First-principles data

hybrid DFT (HSE06) run on orthorhombic CsSbO2 in Pbcm finished: calculated band gap = 4.09 eV
DFT (PBE) run on rhombohedral Ta7C6 in R-3 finished: magnetic moment = 0.00 μB per atom
DFT (r2SCAN) run on trigonal Hf3ZrPb2C2 in P3m1 finished: formation energy = -0.74 eV per atom
r2SCAN+rVV10 run on orthorhombic NbMoSe2I2 in Imm2 finished: density = 6.52 g/cm³, energy above competing phases = 6 meV/atom, cohesive energy = 4.26 eV/atom
DFT (r2SCAN) run on Y4AsP2 in C2/c finished: formation energy = -1.57 eV per atom
DFT (PBE) run on tetragonal Ti2Mo2CN in I-4m2 finished: density of states within about 0.2 eV of the Fermi level = 0.824 states/eV per atom
PBE+D3(BJ) run on 3R-moly disulfide finished: hole mass (harmonic mean over directions) = 0.687 m_e; vs observed: MoS2 (2H, P63/mmc): hole mass = 0.8 m_e (in the basal plane, 20 K, ARPES)
DFT (PBE) run on Pt in Fm-3m, +3% biaxial strain in the (001) plane, other dimensions held finished: density of states within about 0.2 eV of the Fermi level = 2.035 states/eV per atom, mean Fermi velocity = 3.728 10⁵ m/s, Drude plasma energy (mean over directions) = 8.006 eV, Drude plasma energy (in the basal plane) = 7.985 eV, Drude plasma energy (along c) = 8.050 eV, resistivity times mean free path, ρλ (mean over directions) = 3.786 10⁻¹⁶ Ω m²; vs observed: unstrained Pt (Fm-3m): plasma energy = 5.1 eV, plasma energy = 6.6 eV (300 K, infrared Drude fit); unstrained Pt (fcc, Fm-3m): plasma energy = 5.15 eV (optical)
DFT (r2SCAN) run on alpha-lanthanum metaborate finished: density = 4.20 g/cm³, energy above competing phases = 2 meV/atom, cohesive energy = 6.93 eV/atom; vs observed: density = 4.219 g/cm³ (single crystal, calculated from X-ray cell)
r2SCAN+rVV10 run on orthorhombic TlBiKrO2 in Cmcm finished: density = 6.53 g/cm³, cohesive energy = 2.97 eV/atom
DFT (PBE) run on β-strontium carbodiimide finished: hole mass (harmonic mean over directions) = 0.916 m_e
r2SCAN+rVV10 run on monoclinic Pt4Se3Br2 in C2/c finished: magnetic moment = 0.00 μB per atom